Calculations on tetragonal AcZnPa2N5 [#140] with r²SCAN yield a Zn–N nearest-neighbor distance of 2.01 Å, a Pa–N nearest-neighbor distance of 2.17 Å and an Ac–N nearest-neighbor distance of 2.87 Å.
Calculations on the (11-20) surface of YSc2S3 [P-3m1] (7.4 Å film) with HSE12s (remark: doubtful: it includes the strain energy of another functional's geometry) yield a surface formation energy of 1.06 J/m2.
With SOGGA, we obtain for Sb2S3 [P21/m] a volume of 25.9 Å^3/atom. Experiment gives Sb2S3 (Pnma) a volume of 24.37 Å³/atom (diffraction).
Calculations on a-Si0.87Al0.13O1.2N0.49 with r²SCAN (remark: a learned potential made the glass) yield an energy of formation per atom of -2.300 eV/atom.
Calculations on monoclinic K3Cr(CN)6 [#14] with r²SCAN shifted to the HSE06 gap yield a direct absorption onset at α = 1 μm⁻¹ of 5.44 eV, a theoretical absorption onset energy minus bandgap of 0.81 eV, a direct absorption onset at α = 10 μm⁻¹ of 5.60 eV, an absorption coefficient at 589 nm from direct transitions of 0.00 per μm and an ideal solar cell efficiency for a 0.5 μm thick absorber with direct absorption only of 0.0 %.
Calculations on BaAuZn2 [Cmcm] with r²SCAN yield an imaginary dielectric function ε_2 (interband only) at 0.5 eV of 58, an imaginary dielectric function ε_2 (interband only) at 0.75 eV of 51, an imaginary dielectric function ε_2 (interband only) at 1 eV of 33, an imaginary dielectric function ε_2 (interband only) at 1.25 eV of 24, an imaginary dielectric function ε_2 (interband only) at 1.5 eV of 23 and an imaginary dielectric function ε_2 (interband only) at 2 eV of 14.
With r²SCAN, we obtain for hexagonal ordered Sr0.5Ca0.5Au2 [#191] a theoretical E_g (with SOC) of 0.00 eV.
Calculations on triclinic ordered AgTe0.2Se0.8 [#2] with r²SCAN yield a Drude plasma frequency of 1.59 eV, a root mean square (RMS) electron velocity on the Fermi surface of 4.47 ×10⁵ m/s, an interconnect figure of merit ρλ of 91.8 ×10⁻¹⁶ Ω m², a lowest plasma frequency ω_p of 0.62 eV, a maximum plasma frequency of 2.51 eV and a ρλ product along the best axis of 37.4 ×10⁻¹⁶ Ω m².